DFT results

Formula; Symmetry; Case; Functional; Remark; Result; expt.
LiGdAg₃Ir₃(SO₄)₈(11-1); C2, No. 5; -; DFT-r2SCAN; may be polar; surface energy 0.50 J/m2; -
SrZnGa₂Sn; Imm2, No. 44; -; DFT-r2SCAN; -; "electrons per atom (filled shells, Sn 5s) 1.5; band centre from the Fermi level (filled shells, Sn 5s) -7.56 eV; electrons per atom (filled shells, Sn 5p) 3.0; band centre from the Fermi level (filled shells, Sn 5p) -3.37 eV"; -
CuAu₆Al₂; Fmmm, No. 69; -; DFT-r2SCAN; -; "shear modulus 21.8 GPa; Young's modulus 62.4 GPa; Poisson ratio 0.43; density 14.9 g/cm³; hydrostatic bulk modulus 144 GPa; universal anisotropy index 4.1"; -
a-SiO₂/largely crystalline HfO₂ with a dipole layer of mixed oxide, 50% Ba plus 50% Sc; -; -; DFT-r2SCAN; a learned potential made the glass; "threshold shift -0.880 V; added thickness 2.596 Å; energy per cation from its crystalline oxide -0.772 eV"; -
C12H24MnN10O8; P-1; -; r2SCAN + spin-orbit coupling; -; spin magnetisation 0.12 T; -
AlIn₃P₄; P-43m, No. 215; -3% axial strain in the [111] direction; DFT-r2SCAN; -; calculated band gap 1.60 eV; AlIn3P4 (alloy, P63mc): band gap 2.05 eV (nanostructure, 300 K, cathodoluminescence)
Cs₂CoPd₃F₁₂; P-1, No. 2; -; r2SCAN+U; -; "energy above hull 20 meV/atom; density 4.76 g/cm³"; -
Nb₂PtAu; Cmmm, No. 65; -; DFT-r2SCAN; -; "electrons per atom (filled shells, Nb 4d) 4.3; band centre from the Fermi level (filled shells, Nb 4d) -2.46 eV; electrons per atom (filled shells, Pt 5d) 8.8; band centre from the Fermi level (filled shells, Pt 5d) -4.08 eV; electrons per atom (filled shells, Au 5d) 9.5; band centre from the Fermi level (filled shells, Au 5d) -5.66 eV"; -
BaSrTi₂O₆(110) (I4mm) [perovskite (100)]/CaZrO₃(010) (Pnma); -; -; r2SCAN+rVV10; -; "work of separation 2.94 J/m²; shortest distance across 1.91 Å; interface dipole 1.94 eV"; -
TlDyCdCl₆; P-31c, No. 163; -; r2SCAN+rVV10; -; "field gradient Vzz (Cd) -0.22 ×10²¹ V/m²; field gradient's asymmetry (Cd) 0.00; field gradient Vzz (Cl) -5.35 ×10²¹ V/m²; field gradient's asymmetry (Cl) 0.68"; -
CsKNbF6; P-31c; -; DFT-r2SCAN; -; "energy above hull 43 meV/atom; cohesive energy 4.70 eV/atom; density 3.11 g/cm³"; -
TiO(SO₄); C2/c, No. 15; electrons; HSE06 + spin-orbit coupling; -; "Seebeck coefficient at 300 K (doping 1e+18 per cm³) -629 μV/K; Seebeck coefficient at 300 K (doping 1e+19 per cm³) -432 μV/K; Seebeck coefficient at 300 K (doping 1e+20 per cm³) -250 μV/K; Seebeck coefficient at 300 K (doping 1e+21 per cm³) -127 μV/K"; -
Sr₃As₂; Pnma, No. 62; temp. 300 K; r2SCAN+rVV10; -; "lattice thermal conductivity 1.5 W/(m K); isotopically pure lattice thermal conductivity 1.5 W/(m K); lattice thermal conductivity in 100 nm grains 1.2 W/(m K); lattice thermal diffusivity 1.2 mm²/s; isochoric heat capacity 1.27 MJ/(m³ K); heat capacity weighted anharmonic linewidth percent of frequency 1.8"; -
monoclinic HfO2; P21/c; Ca on Hf's site next to Ti on Hf's site; DFT-HSE06; "the host may rearrange around Ca_Hf–Ti_Hf(0); the host may rearrange around Ca_Hf(0)"; binding energy (positive if they attract) (between neutral defects) 0.45 eV; -
Rb₂RaBr₄; I-42d, No. 122; -; r2SCAN+rVV10; -; "energy above hull 0.0 meV/atom; cohesive energy 3.54 eV/atom; density 4.69 g/cm³; formation energy with spin-orbit coupling -2.212 eV/atom"; -
LiBa₂B₅O₁₀; P2₁/m, No. 11; -; r2SCAN shifted to the HSE06 gap; -; "refractive index at long wavelengths 1.66; electronic permittivity 2.75; refractive index at 589 nm 1.67; birefringence at long wavelengths 0.029; birefringence at 589 nm 0.030; Abbe number 72"; -
Tl3Cu2HgF9; P-3m1; -; DFT-r2SCAN; -; "sizes of spin moments (with spin-orbit coupling, Cu) 0.76 μB; net spin moment (with spin-orbit coupling) 1.99 μB per formula unit"; -
Y₂HfP₃; I4/mmm, No. 139; -; HISS+SOC; -; calculated band gap 0.00 eV; -
Ba₄CaCl₁₀; R-3m, No. 166; -; r2SCAN+rVV10; -; "field gradient Vzz (Ca) -1.62 ×10²¹ V/m²; field gradient's asymmetry (Ca) 0.00; quadrupole coupling size (Ca) 1.60 MHz; highest NQR line (Ca) 0.342 MHz"; -
ErHf₂Ga₄; I4/mmm, No. 139; -; MACE-MPA-0 (machine-learned potential); -; lowest optical phonon at the zone centre (negative if imaginary) 11.81 cm⁻¹; -
Cs2H2FCl3; Fmm2; +1.2% uniaxial strain along [100]; DFT-HSE06; -; calculated band gap 6.10 eV; -
GdPtSn; P-62m, No. 189; 119Sn Mössbauer spectrum; DFT-r2SCAN; -; "isomer shift against CaSnO3 or SnO2 (Sn) 1.67 mm/s; quadrupole splitting (Sn) -0.66 mm/s; field gradient Vzz (Sn) 7.69 ×10²¹ V/m²; field gradient's asymmetry (Sn) 0.48"; -
amorphous Si73Y27 oxynitride with 25% N; -; -; a learned potential; -; "density 3.328 g/cm³; number density 75.872 atoms/nm³; mean coordination of the cations 4.663"; -
Cs₃BP₂; C2/c, No. 15; -; r2SCAN+rVV10; -; elastic constant (C46) 1.3 GPa; -
GaAl₄; R-3m, No. 166; -; DFT-r2SCAN; -; "shear modulus 26.2 GPa; Young's modulus 71.2 GPa; Poisson ratio 0.36; density 3.65 g/cm³; hydrostatic bulk modulus 84.8 GPa; universal anisotropy index 0.16"; -
V₅RuGe₂; P-4m2, No. 115; -; DFT-r2SCAN; -; bulk modulus 218 GPa; -
double perovskite La₂MgTiO₆; -; -; BLYP; -; volume 12.9 Å³/atom; volume 12.10 Å³/atom (diffraction)
CaVSbO6; P-31c; holes; HSE06 + spin-orbit coupling; -; "highest power factor over relaxation time (300 K) 22 ×10¹⁰ W/(m K² s); highest power factor over relaxation time (600 K) 25 ×10¹⁰ W/(m K² s); highest power factor over relaxation time (900 K) 24 ×10¹⁰ W/(m K² s)"; -
4H-SiC with an a-P₀.₉Al₀.₁O₂.₄ overlayer; -; -; r2SCAN with hybrid band edges; a learned potential made the glass; hole barrier 1.26 eV; -
MgYSc₂O; P4/mmm, No. 123; -; MACE-MPA-0 (machine-learned potential); -; lowest optical phonon at the zone centre (negative if imaginary) 133.3 cm⁻¹; -
CsInSb₄; Fdd2, No. 43; -; r2SCAN+rVV10; -; volume 36.0 Å³/atom; -
2H-MoS₂; -; rhenium–fluorine defect pair (Re_Mo–F_S); DFT-HSE06; -; "net spin moment (charge +1) 1 μB; net spin moment (charge 0) 0 μB; net spin moment (charge -1) 1 μB"; -